DFT results

compound; space group; system; expt.; method; remark; result
film of hexagonal MgB2(10-10) on orthorhombic SrHfO3(001); -; -; -; r2SCAN+rVV10; -; "minimum interfacial distance 1.41 Å; interfacial dipole shift 1.39 eV"
ScZr4TiSi4; P4/m; -; -; r²SCAN; -; volume 18.2 Å^3/atom
Hf2GeS4Se2; Cm; -; -; SevenNet-0+D3(BJ) (machine-learned potential); -; lowest zone-center optical phonon frequency (negative if imaginary) 52.85 cm-1
CdZnSeS; R3m; holes; -; r2SCAN + spin-orbit coupling; The undoped crystal's own electrons and holes change the coefficient by 10 μV/K or more up to 10¹⁸ per cm³ at 900 K, and the second set's often at heavier doping and lower temperature too. Those values hang on the gap, and on giving electrons and holes the same relaxation time. r2SCAN usually makes a gap too narrow. HSE06 gives these bands a gap of 1.49 eV; "largest ratio of power factor to scattering time at room temperature 5.1 ×10¹⁰ W/(m K² s); largest ratio of power factor to scattering time at 600 K 18 ×10¹⁰ W/(m K² s); largest ratio of power factor to scattering time at 900 K 34 ×10¹⁰ W/(m K² s)"
KEuP4O12; P2_1/c; -; -; r²SCAN; -; "P 3p orbital occupancy per atom 1.1; centroid of the occupied P 3p PDOS (E_VBM = 0) -5.54 eV; O 2p orbital occupancy per atom 5.0; centroid of the occupied O 2p PDOS (E_VBM = 0) -2.77 eV"
Mg4TeSe2S; P-4m2; Li-on-Mg substitution, 2g site at (0, 0.5, 0.15); -; r2SCAN+rVV10 with HSE06 band edges; further charges may be stable; "charge-state transition level (0/−1) referenced to the VBM 1.10 eV; charge-state transition level (0/−1) under the CBM 1.76 eV"
Pt2InSn2; P6_3/mmc; -; -; r²SCAN; -; "principal EFG component Vzz at the In site 9.35 ×10²¹ V/m²; ηQ(In) 0.00; magnitude of the In quadrupole coupling constant 174 MHz; highest In NQR frequency 29.1 MHz; principal EFG component Vzz at the Sn site 0.99 ×10²¹ V/m²; ηQ(Sn) 0.00"
cesium silver indium chloride double perovskite; Fm-3m; -; highest zone-centre phonon 298 cm⁻¹ (powder, Raman spectroscopy); r2SCAN+rVV10; without LO-TO splitting; highest Γ-point phonon frequency 293 cm-1
InAlP (In content 31.25%)/AlGaAs (Al content 87.5%) heterojunction, (110) orientation, at the in-plane lattice constant of GaAs0.875P0.125; -; -; -; HSE06 + spin-orbit coupling; -; "CBO (Al0.875Ga0.125As − In0.3125Al0.6875P) 0.108 eV; VBO (In0.3125Al0.6875P − Al0.875Ga0.125As) -0.395 eV; calculated bandgap of In0.3125Al0.6875P 2.191 eV; calculated bandgap of Al0.875Ga0.125As 1.905 eV"
Fe2Pd6Cu; Fmmm; -; -; r²SCAN; -; magnetic moment per atom 0.96 μ_B/atom
RbNa2CrH6; Pnnm; -; -; r²SCAN; -; "energy above the convex hull 33 meV atom⁻¹; cohesive energy 2.28 eV per atom; calculated density 2.33 g/cm^3"
NiGe/GaAs(110) interface; -; -; -; r2SCAN with HSE06 band edges; "this method failed a lab check: a barrier's change between two contacts on one III–V crystal; this method failed a lab check: a barrier's change between two nitrides or other such compounds on Si or Ge"; "Schottky barrier height for electrons 0.67 eV; Schottky barrier height for holes 0.56 eV"
BeCdGe2As4; I-4; -; -; r2SCAN shifted to the HSE06 gap; -; "calculated blueshift of the absorption onset from the bandgap 0.21 eV; lowest photon energy with direct absorption coefficient α_dir ≥ 10 μm⁻¹ 1.92 eV; α_dir(589 nm) 21 per μm; ideal PCE at 0.5 μm absorber thickness (direct transitions only) 26.3 %"
FeAlF6; R-3; calculated at 600 K; -; r2SCAN+U; -; "median mean free path Λ of thermal energy carriers 6.6 nm; median group velocity vg of the heat carriers 3.1 km/s; thermal-conductivity-weighted median phonon lifetime 2.0 ps"
SrBi6O4(PO4)4; P-1; -; -; r²SCAN; -; calculated bandgap energy 4.15 eV
InGa3S4; Pnma; -; -; r2SCAN+rVV10; -; compression modulus 31 GPa